DFT results

Crystal, Space group, System, expt., Functional, Remark, Calculated energy gap [eV]
As1 Li3, P63/mmc, under uniaxial strain of +3% in the [0001] direction, -, B3LYP, -, 1.9
Bi1 Si1 Te3, R-3, -, band gap 0.25 eV (infrared absorption edge), HSE, -, 1.2
rock-salt CaSe, Fm-3m, +1.2% biaxial strain in the (001) plane, "unstrained CaSe (NaCl type, Fm-3m): band gap 3.85 eV (single crystal, 2 K, indirect, X conduction band to Gamma valence band)", PBE+D3, -, 2.1
Ag2 O7 U2, Imma, -, -, r²SCAN, -, 1.3
Ba1 Be1 S2, P21/c, -, -, HSE, -, 3.6
L12 ScAl3, -, under 20 GPa, -, LAK, -, 0.0
LiCaN, P4/nmm, -, -, HSE, -, 2.4
ordered WTe0.5Se1.5, P3m1, -, -, DFT-LDA, -, 0.8
Sr6SnPbO2, Fm-3m, -, -, r²SCAN, doubtful: so small a gap may close between the k-points, 0.0
Mg1 P1 S4 Tl1, I222, -, -, HSE, -, 3.7
Ca2MgNi3, P63/mmc, -, -, r2SCAN+rVV10, -, 0.0
PbGaI5, P4/n, -, -, r2SCAN+rVV10, -, 2.1
Cr1 Hf1 O6 Ta1, Fdd2, -, -, GGA-PBE, -, 1.7
S2 Sn1, R-3m, -, "S2 Sn1 (hexagonal, P-3m1): band gap 2.22 eV (300 K)", r2SCAN+rVV10, -, 1.4
C2 Si1 Zr1, P63mc, "biaxial ε_∥ = -2.4%, (0001) plane", -, HSEsol, -, 1.4
ordered CrBr0.5Cl2.5, Cm, -, -, r2SCAN+rVV10, -, 2.2